Calculated properties

With hybrid DFT (HSE06), we obtain for Rb₃LaAc₂Te₆ in C2/m a theoretical least direct gap of 2.74 eV, a theoretical band gap with spin-orbit coupling of 2.13 eV and a theoretical least direct gap with spin-orbit coupling of 2.59 eV. With DFT (LDA), we obtain for Ni₄AuIn₃ in P4/mmm a density of states within about 0.2 eV of the Fermi level of 0.531 states/eV per atom. As measured, unstrained ScVO4 (I41/amd) has an optical gap of 3.49 eV (77 K, lowest band of the luminescence excitation spectrum). Calculations on zircon ScVO₄ ((110)-plane biaxial strain: +3%, cell clamped out of plane) with hybrid DFT (HSE06) yield a theoretical band gap of 4.10 eV. With DFT (r2SCAN), we obtain for Na₂BaThF₈ in C2 a hole mass (along b) of 10 m_e, a hole mass (at 18° from c) of 13 m_e and a hole mass (at 18° from the normal to the bc plane) of 29 m_e. With DFT (PBEsol), we obtain for ordered Al₀.₈Ga₀.₂N in Immm (biaxial ε_∥ = -2.4%, (001) plane) a lowest optical phonon at the zone centre (negative if imaginary) of 174.0 cm⁻¹, a mean electronic relative permittivity of 5.495 and a long-wavelength refractive index (mean over directions) of 2.344. Calculations on InAlO₃ in P6₃/mmc with DFT (r2SCAN) yield a band gap's slope at 300 K of -0.69 meV/K, a band gap's zero point shift of -516 meV, a band gap's shift at 300 K of -610 meV, a band gap's change from 0 to 300 K of -94 meV and a mean electronic permittivity of 3.60. With DFT (r2SCAN), we obtain for RaSi₂O₂N₂ in Pbcn a volume of 13.8 Å³/atom. Calculations on Ca₂ScO₃ (010) in Immm with r2SCAN+rVV10 yield a surface energy of 0.82 J/m2. With r2SCAN+rVV10, we obtain for C₈H₁₄O₆ in P2₁ an energy above hull of 216 meV/atom, a cohesive energy of 4.47 eV/atom and a density of 1.59 g/cm³. Calculations on LaEu₂TaO₆ in C2/m with DFT (r2SCAN) yield a sizes of spin moments (with spin-orbit coupling, Eu) of 6.67 μB and a net spin moment (with spin-orbit coupling) of 13.96 μB per formula unit. With DFT (r2SCAN), we obtain for Zr₄Au₂In₅ in P2/m a mean interband ε2 from 800 to 2500 nm of 35. Calculations on Sn on Sb's site in NbSbO4 in Pna21 with r2SCAN with HSE06 band edges (remark: further charges may be stable) yield a transition level above valence band (+1/-1) of 1.46 eV and a transition level below conduction band (+1/-1) of 2.27 eV. Calculations on LaAgOSe in P4/nmm (-1% [001] uniaxial strain) with vdW-DF2 yield a lowest optical phonon at the zone centre (negative if imaginary) of 22.35 cm⁻¹. Calculations on Cs₂KZrCl₆ in Fm-3m with r2SCAN+rVV10 yield a field gradient Vzz (Cl) of 4.25 ×10²¹ V/m², a field gradient's asymmetry (Cl) of 0.40, a quadrupole coupling size (Cl) of 8.40 MHz and a highest NQR line (Cl) of 4.31 MHz. With DFT (r2SCAN), we obtain for Sr2InIrO6 in C2/m an energy above hull of 11 meV/atom, a cohesive energy of 5.09 eV/atom, a density of 7.31 g/cm³ and a formation energy with spin-orbit coupling of -2.085 eV/atom. With DFT (r2SCAN), we obtain for Ta2C in P-31m a lowest optical phonon at the zone centre (negative if imaginary) of 115.2 cm⁻¹. In the lab, AgSc (Pm-3m) shows a volume of 19.86 Å³/atom (diffraction). Calculations on B2 AgSc with PET-OMat-S (machine-learned potential) yield a volume of 20.3 Å³/atom. With r2SCAN with spin–orbit coupling, we obtain for KMnScS₃ in Cmcm a magnetic anisotropy constant of 0.063 MJ/m³ and a magnetic anisotropy energy of 0.055 meV per magnetic atom. With DFT (r2SCAN), we obtain for a Sr-on-Ba substitution (site 2 of 2) in Ba₃Fe₂AlO₉ in P-3m1 (1 out of 9) (remark: doubtful: the cells may differ in a second way, such as a distortion that only some of them made, so their differences needn't come from the stated change) a substitution energy of -0.64 eV. With DFT (r2SCAN), we obtain for V₂MoMn in Fm-3m a states at the Fermi level of 0.48 per eV per atom. With r2SCAN+rVV10, we obtain for P-4m2 AlInAs2(112) [zincblende (110)] on I-42d CuAlTe2(110), fit 2 a work of separation of 1.28 J/m², a shortest distance across of 2.35 Å and an interface dipole of -0.05 eV. Calculations on BaMgAl₃ in I-4m2 with DFT (r2SCAN) yield a formation energy of -0.23 eV/atom. With LDA (VWN), we obtain for Ta₃V₃SiGe₂ in P-62m a net magnetic moment of 0.21 μB/atom. Calculations on Rb₂CdPb in Cmcm with HSE06+D3 yield a formation energy of -0.17 eV/atom. Calculations on Rb₃AgZn₂F₉ in P-3m1 with DFT (r2SCAN) yield a mean field temperature of 232 K, a Curie Weiss temperature of 232 K and a magnon bandwidth of 185 meV. With DFT (r2SCAN), we obtain for V₂FeSi in Ama2 a states at the Fermi level per eV per atom of its element (V 3d) of 0.80, a states at the Fermi level per eV per atom of its element (Fe 3d) of 0.73 and a states at the Fermi level per eV per atom of its element (Si 3p) of 0.13. With DFT (r2SCAN), we obtain for Sr2PtH6 in Cmce (remark: without LO-TO splitting) a highest zone-center phonon frequency of 2056 cm-1. With r2SCAN+rVV10, we obtain for KCuHgS₂ in P2/c a hole mass (at 3° from the normal to the bc plane) of 0.81 m_e, a hole mass (along b) of 1.2 m_e and a hole mass (at 3° from c) of 1.8 m_e. With r2SCAN and r2SCAN+rVV10, we obtain for InBr₂ in Pnna a highest polar longitudinal frequency of 248 cm-1. Calculations on In2Ga3As3Sb2 in R3m (+1.5% uniaxial strain along [0001]) with optPBE-vdW yield a volume of 29.3 Å³/atom. Calculations on TiNb₂Se₄S₂ in R3m with hybrid DFT (HSE06) yield a sizes of the largest moments within atomic spheres (Nb) of 0.59 μB. Calculations on Ru2CoNi2Al3 in R3m (+3% uniaxial strain along [1-100]) with DFT (PBEsol) yield a mean transverse strain of -0.958 %.